First-principles data

Li3ErBi2 [P-3m1] was studied in SevenNet-0 (machine-learned potential), where its shear modulus (Hill average) equals 16.52 GPa, its Young's modulus (Hill average) equals 43.92 GPa, its elastic constant C11 equals 73.24 GPa, its elastic constant C12 equals 32.86 GPa, its elastic constant C13 equals 28.83 GPa and its elastic constant C33 equals 60.05 GPa. Within EAM (force field), Al8CuAgW2 [P312, trigonal] (remark: doubtful: it relaxed to a cell whose proportions differ from the given one's by over 8%) is found to have a shear modulus (Hill average) of 29.11 GPa, a Young's modulus (Hill average) of 78.87 GPa, an elastic constant C11 of 150.8 GPa, an elastic constant C12 of 85.46 GPa, an elastic constant C13 of 55.96 GPa and an elastic constant C33 of 128.9 GPa. Within PET-OMat-S (machine-learned potential), Al3CuRh2 [P4/mmm, tetragonal] is found to have a shear modulus (Hill average) of 73.83 GPa, a Young's modulus (Hill average) of 191.7 GPa, an elastic constant C11 of 239.9 GPa, an elastic constant C12 of 110.7 GPa, an elastic constant C13 of 132.0 GPa and an elastic constant C33 of 197.0 GPa. Within SevenNet-0+D3(BJ) (machine-learned potential), BaMgAg2V2O8 [P-3] is found to have a shear modulus (Hill average) of 25.88 GPa, a Young's modulus (Hill average) of 70.24 GPa, an elastic constant C11 of 126.1 GPa, an elastic constant C12 of 79.58 GPa, an elastic constant C13 of 56.22 GPa and an elastic constant C33 of 108.5 GPa. Within rVV10, P2Te3 [C2/m] is found to have a shear modulus (Hill average) of 17.40 GPa, a Young's modulus (Hill average) of 43.17 GPa, a highest zone-centre vibration of the computed cell of 274.6 cm⁻¹ and a Poisson's ratio (Hill average) of 0.240. Sn3Ca12SiO4 [Im-3m, cubic] was studied in PBEsol, where its shear modulus (Hill average) equals 49.83 GPa, its Young's modulus (Hill average) equals 117.6 GPa, its highest zone-centre vibration of the computed cell equals 358.6 cm⁻¹, its energy of mixing from Ca3SnO and Ca3SiO in the Pm-3m structure equals 2.325 meV/atom, its Poisson's ratio (Hill average) equals 0.180 and its longitudinal speed of sound in a polycrystal equals 5.955 km/s. AuPd4Hf [F-43m, cubic] was studied in MACE-MPA-0 (machine-learned potential), where its shear modulus (Hill average) equals 63.23 GPa, its Young's modulus (Hill average) equals 169.3 GPa, its elastic constant C11 equals 243.0 GPa, its elastic constant C12 equals 141.7 GPa, its elastic constant C44 equals 73.30 GPa and its Poisson's ratio (Hill average) equals 0.339. Nb4Pt [Fmmm] was studied in PET-OMat-S (machine-learned potential), where its shear modulus (Hill average) equals 51.10 GPa, its Young's modulus (Hill average) equals 140.3 GPa, its Poisson's ratio (Hill average) equals 0.373, its longitudinal speed of sound in a polycrystal equals 4.873 km/s, its transverse speed of sound in a polycrystal equals 2.192 km/s and its elastic Debye temperature equals 282.4 K. Sc2InTe [R-3m] was studied in MACE-MPA-0 (machine-learned potential), where its shear modulus (Hill average) equals 28.43 GPa, its Young's modulus (Hill average) equals 73.20 GPa, its elastic constant C11 equals 91.61 GPa, its elastic constant C12 equals 34.14 GPa, its elastic constant C13 equals 46.41 GPa and its elastic constant C33 equals 79.29 GPa. VZrSb [I4/mmm, tetragonal] was studied in SevenNet-l3i5 (machine-learned potential), where its shear modulus (Hill average) equals 47.56 GPa, its Young's modulus (Hill average) equals 128.4 GPa, its elastic constant C11 equals 171.1 GPa, its elastic constant C12 equals 120.1 GPa, its elastic constant C13 equals 116.1 GPa and its elastic constant C33 equals 260.0 GPa. Zr4GeC2S [P-6m2, hexagonal] was studied in PET-OMat-S (machine-learned potential), where its shear modulus (Hill average) equals 92.27 GPa, its Young's modulus (Hill average) equals 228.5 GPa, its elastic constant C11 equals 259.0 GPa, its elastic constant C12 equals 85.47 GPa, its elastic constant C13 equals 95.41 GPa and its elastic constant C33 equals 239.9 GPa. PtMn3N [P-4m2, tetragonal] was studied in MACE-MPA-0 (machine-learned potential) (remark: doubtful), where its shear modulus (Hill average) equals 91.48 GPa, its Young's modulus (Hill average) equals 228.7 GPa, its Poisson's ratio (Hill average) equals 0.250, its longitudinal speed of sound in a polycrystal equals 5.130 km/s, its transverse speed of sound in a polycrystal equals 2.962 km/s and its elastic Debye temperature equals 428.7 K. Fe3CrTe4 [P-43m, cubic] was studied in MACE-MPA-0 (machine-learned potential), where its shear modulus (Hill average) equals 13.07 GPa, its Young's modulus (Hill average) equals 27.67 GPa, its elastic constant C11 equals 20.37 GPa, its elastic constant C12 equals 5.48 GPa, its elastic constant C44 equals 19.05 GPa and its Poisson's ratio (Hill average) equals 0.058. Within PET-OMat-S (machine-learned potential), Ta8Sn [I4/mmm] is found to have a shear modulus (Hill average) of 55.67 GPa, a Young's modulus (Hill average) of 150.5 GPa, an elastic constant C11 of 213.5 GPa, an elastic constant C12 of 158.9 GPa, an elastic constant C13 of 137.0 GPa and an elastic constant C33 of 229.7 GPa. Within PET-OMat-S (machine-learned potential), Al3Cr [I4/mmm, tetragonal] is found to have a shear modulus (Hill average) of 82.07 GPa, a Young's modulus (Hill average) of 196.7 GPa, a Poisson's ratio (Hill average) of 0.198, a longitudinal speed of sound in a polycrystal of 7.566 km/s, a transverse speed of sound in a polycrystal of 4.641 km/s and an elastic Debye temperature of 625.7 K. Within PET-OMAD-S (machine-learned potential), In8Y3Ca [R3m, rhombohedral] is found to have a shear modulus (Hill average) of 32.07 GPa, a Young's modulus (Hill average) of 81.38 GPa, an elastic constant C11 of 100.9 GPa, an elastic constant C12 of 37.16 GPa, an elastic constant C13 of 37.93 GPa and an elastic constant C33 of 100.3 GPa. Ga5P2AsSb2 [I-4m2, tetragonal] was studied in GAM, where its shear modulus (Hill average) equals 38.43 GPa, its Young's modulus (Hill average) equals 93.01 GPa, its elastic constant C11 equals 111.7 GPa, its elastic constant C12 equals 14.44 GPa, its elastic constant C13 equals 34.31 GPa and its elastic constant C33 equals 91.65 GPa. Experiment gives CdSe (F-43m) a Young's modulus of 53 GPa (film, on GaSb (211)B substrate, nanoindentation). Experiment gives CdSe (P63mc) a shear modulus of 15.29 GPa (polycrystal, 295 K, from pulse-echo speeds of sound). zincblende cadmium(II) selenide [F-43m, cubic] was studied in PET-OMAD-S (machine-learned potential), where its shear modulus (Hill average) equals 14.66 GPa, its Young's modulus (Hill average) equals 40.14 GPa, its elastic constant C11 equals 62.16 GPa, its elastic constant C12 equals 45.61 GPa, its elastic constant C44 equals 21.49 GPa and its highest zone-centre vibration of the computed cell equals 181.5 cm⁻¹. RbLiZnTe2 [I-4m2] was studied in PBEsol, where its shear modulus (Hill average) equals 13.40 GPa, its Young's modulus (Hill average) equals 33.70 GPa, its elastic constant C11 equals 54.02 GPa, its elastic constant C12 equals 7.57 GPa and its elastic constant C13 equals 12.84 GPa. Measurements on GeS2 (amorphous) find a shear modulus of 6.06 GPa (glass, listed for glass transition range) and a Young's modulus of 20 GPa. germanium(IV) sulfide [P42/nmc, tetragonal] was studied in MACE-MPA-0+D3(BJ) (machine-learned potential), where its shear modulus (Hill average) equals 9.60 GPa, its Young's modulus (Hill average) equals 24.43 GPa, its elastic constant C11 equals 105.8 GPa, its elastic constant C12 equals 3.75 GPa, its elastic constant C13 equals 3.34 GPa and its elastic constant C33 equals 9.53 GPa. Within SevenNet-l3i5 (machine-learned potential), In3RhIr2Mg3 [P-62m, hexagonal] is found to have a shear modulus (Hill average) of 31.11 GPa, a Young's modulus (Hill average) of 85.25 GPa, an elastic constant C11 of 177.6 GPa, an elastic constant C12 of 106.2 GPa, an elastic constant C13 of 85.28 GPa and an elastic constant C33 of 116.4 GPa. Within SevenNet-l3i5 (machine-learned potential), Mo2VC2 [R-3m, rhombohedral] is found to have a shear modulus (Hill average) of 86.14 GPa, a Young's modulus (Hill average) of 233.2 GPa, an elastic constant C11 of 371.0 GPa, an elastic constant C12 of 186.2 GPa, an elastic constant C13 of 220.8 GPa and an elastic constant C33 of 404.8 GPa. In2GeTe4 [C2/m] was studied in MACE-MPA-0 (machine-learned potential), where its shear modulus (Hill average) equals 9.10 GPa, its Young's modulus (Hill average) equals 24.87 GPa, its Poisson's ratio (Hill average) equals 0.367, its longitudinal speed of sound in a polycrystal equals 2.630 km/s, its transverse speed of sound in a polycrystal equals 1.207 km/s and its elastic Debye temperature equals 129.1 K. Within PET-OMat-S (machine-learned potential), Co2Li5S4Br [Imm2, orthorhombic] is found to have a shear modulus (Hill average) of 15.83 GPa, a Young's modulus (Hill average) of 40.16 GPa, a Poisson's ratio (Hill average) of 0.268, a longitudinal speed of sound in a polycrystal of 4.101 km/s, a transverse speed of sound in a polycrystal of 2.309 km/s and an elastic Debye temperature of 298.6 K. Pd5Fe4 [I4/mmm, tetragonal] was studied in PET-OMat-S (machine-learned potential) (remark: doubtful: the cell is unstable against strain in DFT), where its shear modulus (Hill average) equals 52.44 GPa, its Young's modulus (Hill average) equals 141.1 GPa, its elastic constant C11 equals 235.2 GPa, its elastic constant C12 equals 96.66 GPa, its elastic constant C13 equals 128.5 GPa and its elastic constant C33 equals 186.9 GPa. Within PET-OMAD-S (machine-learned potential), ZnY2GeN4 [I-4, tetragonal] is found to have a shear modulus (Hill average) of 24.64 GPa, a Young's modulus (Hill average) of 69.71 GPa, an elastic constant C11 of 163.6 GPa, an elastic constant C12 of 125.3 GPa, an elastic constant C13 of 125.4 GPa and an elastic constant C33 of 150.2 GPa. Within HSE06+D3(BJ), NbSeSH [R3m, rhombohedral] (m/n superlattice, m = 2, n = 2) is found to have a shear modulus (Hill average) of 50.06 GPa, a Young's modulus (Hill average) of 121.8 GPa, an elastic constant C11 of 253.8 GPa, an elastic constant C12 of 70.72 GPa, an elastic constant C13 of 13.86 GPa and an elastic constant C33 of 73.74 GPa. Ru3FeSi4 [Im-3m, cubic] was studied in r²SCAN, where its shear modulus (Hill average) equals 115.5 GPa, its Young's modulus (Hill average) equals 303.8 GPa, its highest zone-centre vibration of the computed cell equals 358.8 cm⁻¹, its energy of mixing from FeSi and RuSi in the Pm-3m structure equals 50.82 meV/atom, its Poisson's ratio (Hill average) equals 0.315 and its longitudinal speed of sound in a polycrystal equals 7.228 km/s. Ca2BiI [R-3m] was studied in PET-OMAD-S (machine-learned potential), where its shear modulus (Hill average) equals 13.71 GPa, its Young's modulus (Hill average) equals 34.76 GPa, its elastic constant C11 equals 47.43 GPa, its elastic constant C12 equals 16.89 GPa, its elastic constant C13 equals 16.08 GPa and its elastic constant C33 equals 34.62 GPa. In6AsS4 [Cmcm, orthorhombic] was studied in SevenNet-l3i5 (machine-learned potential), where its shear modulus (Hill average) equals 9.38 GPa, its Young's modulus (Hill average) equals 24.54 GPa, its Poisson's ratio (Hill average) equals 0.308, its longitudinal speed of sound in a polycrystal equals 2.600 km/s, its transverse speed of sound in a polycrystal equals 1.368 km/s and its elastic Debye temperature equals 152.1 K. Within MACE-MPA-0 (machine-learned potential), Pb3Sr2GeSb3As [Cm, monoclinic] is found to have a shear modulus (Hill average) of 14.75 GPa, a Young's modulus (Hill average) of 37.98 GPa, a highest zone-centre vibration of the computed cell of 141.3 cm⁻¹, an energy of mixing from Sr2Ge4Sb3As and Sr2Pb4Sb3As in the Cm structure of 2.353 meV/atom, a Poisson's ratio (Hill average) of 0.288 and a longitudinal speed of sound in a polycrystal of 2.744 km/s. When Si (Fd-3m) is measured, the shear modulus is 64.1 GPa and the Young's modulus is 179 GPa. Within PBEsol, hexagonal diamond Si [P63/mmc] is found to have a shear modulus (Hill average) of 60.71 GPa, a Young's modulus (Hill average) of 149.8 GPa, an elastic constant C11 of 185.8 GPa, an elastic constant C12 of 53.84 GPa, an elastic constant C13 of 38.55 GPa and an elastic constant C33 of 211.7 GPa.